DFT results

crystal  symmetry  functional  estimated Ce³⁺ 5d→4f emission energy [eV]
delta′-SrSiO₃  P2₁/c  an estimate of Ce³⁺'s light (r²SCAN+U ΔSCF and a learned potential's force constants, scaled to measurement)  3.54